First-principles data

* tetragonal Cs3SbO4 (I-42m): r²SCAN+rVV10 energy of formation -1.72 eV per atom
* trigonal Pb2BO3Br (P321): self-consistent phonons (a learned potential corrected by PBEsol, on DFT's structure as the potential relaxed it when warm) vibrational free energy at 300 K by SCPH in a potential corrected to PBEsol 9.2 meV per atom, volume at 300 K by SCPH in a potential corrected to PBEsol 20.76 Å³ per atom, anharmonicity σ at 300 K by SCPH as relaxed by a learned potential corrected to PBEsol 0.26
* LiCuGa2Te4 (I-4): PBEsol (remark: doubtful) mean electron mass 0.10 electron masses
* orthorhombic HgSCNCl (Pnma): r²SCAN+D4 energy of formation -0.07 eV per atom
* MoWSi4 (Cmmm): PBEsol energy of formation -0.53 eV per atom
* monoclinic Al4Y3N7 (C2/m): r2SCAN volume 11.4 Å³ per atom
* NaCl3 (R-3m): r2SCAN net moment 0.00 μB per atom
* alpha-sodium metaaluminate (R-3m): r2SCAN bulk modulus 150 GPa
* LaSiPS2 (Cc): r2SCAN density 3.59 g/cm³, energy above competing phases 88 meV/atom, cohesive energy 4.95 eV/atom
* tetragonal Sn2Ru (I4/mcm): r2SCAN density 9.57 g/cm³, energy above competing phases 68 meV/atom, cohesive energy 4.37 eV/atom, states at Fermi level 0.57 per eV per atom
* Na3ErCl6 (P-31c): r²SCAN+rVV10 volume 25.4 Å³ per atom [lab value: Na3ErCl6 (P21/c): volume 25.21 Å³/atom (diffraction)]
* cubic Os9Hf3Sc4 (Pm-3m): r2SCAN density 15.45 g/cm³, cohesive energy 7.24 eV/atom, states at Fermi level 0.34 per eV per atom
* AgIBr (P-1): vdW-DF3-opt2 net moment 0.00 μB per atom
* tetragonal RbCsI2 (P4/mmm): r2SCAN density 4.24 g/cm³, energy above competing phases 16 meV/atom, cohesive energy 2.72 eV/atom
* Ti2CSn MAX phase, +2% uniaxial strain along [0001], other dimensions held: PET-OMat-S (machine-learned potential) energy relative to the unstrained cell 4.554 meV/atom, uniaxial stress, positive in tension 4.644 GPa
* monoclinic TaLa2LiO6 (C2/m): an optimally tuned hybrid (PBE-based) tuned share of exact exchange at short range 23.8 %, spread of the Wannier function that it's tuned on 1.47 Å²
* tetragonal Fe2KCsO4 (I-4): r2SCAN density 4.21 g/cm³, cohesive energy 4.55 eV/atom
* tetragonal AlCo2Nb (P4/mmm): r2SCAN elastic constant C13 152.3 GPa, elastic constant C33 329.3 GPa, elastic constant C44 124.1 GPa, Drude plasma energy (mean over directions) 5.457 eV, Drude plasma energy (in the basal plane) 5.567 eV, Drude plasma energy (along c) 5.230 eV
* rhombohedral CrBe2O4H (R-3m): r²SCAN+rVV10 energy of formation -2.46 eV per atom
* Cs2TiF6 (P-3m1): r²SCAN+rVV10 bulk modulus 31 GPa
* monoclinic Fe2CoNa2O5 (Cc): r2SCAN density 3.81 g/cm³, energy above competing phases 46 meV/atom, cohesive energy 4.67 eV/atom
* cubic dilithium molybdate (Li2MoO4) (Fd-3m): PET-OMAD-S (machine-learned potential) lowest optical phonon at the zone centre (negative if imaginary) 178.3 cm⁻¹, mean lattice thermal conductivity at 300 K 1.832 W/(m K), mean lattice thermal conductivity at 300 K with a single isotope of each element 1.877 W/(m K)
* B2 CuSc (Pm-3m): SCAN bulk modulus 106 GPa
* monoclinic Cs3NiO6 (C2): r²SCAN+U (remark: the magnetic order is undecided) largest atomic moment 0.80 μB, magnetisation 0.14 T, lead of parallel spins over the best other order 0.6 meV per magnetic atom
* cubic CoLiK2F6 (Fm-3m): HSE06 computed band gap 5.22 eV
* MgZnO2 (R-3m): HSE06 volume 9.5 Å³ per atom
* monoclinic cesium oxotetrafluorovanadate(V) (CsVOF4) (P21/c): r²SCAN+rVV10 volume 16.7 Å³ per atom [lab value: CsVOF4 (Pnma): volume 17.43 Å³/atom (diffraction)]
* orthorhombic CuCsSe (Cmcm): r2SCAN (remark: the crystal is unstable) energy given off on taking up O2 3.80 eV per molecule
* hexagonal TaC2 (P6/mmm), on the lattice of TaB2: PBEsol mean distance to the nearest neighbour 1.997 Å, mean distance from the C site to its 3 nearest neighbours 1.783 Å
* germanium (Ge): PBEsol (remark: without LO-TO splitting) top optical phonon 286 cm⁻¹ [lab value: highest zone-centre phonon 300.7 cm⁻¹ (diamond, single crystal, 298 K, Raman scattering)]
* rock-salt CaO (Fm-3m): PBE0 computed band gap 6.05 eV [lab value: band gap 6.9 eV (rocksalt)]
* hexagonal ZnCuCa (P-62m): PET-OMAD, quasi-harmonic to first order, on a structure that the potential relaxed and DFT didn't mean linear thermal expansion at 300 K by a learned potential 16.9 10⁻⁶/K, thermal expansion along a at 300 K by a learned potential 68.9 10⁻⁶/K, thermal expansion along b at 300 K by a learned potential 68.9 10⁻⁶/K, thermal expansion along c at 300 K by a learned potential -87.2 10⁻⁶/K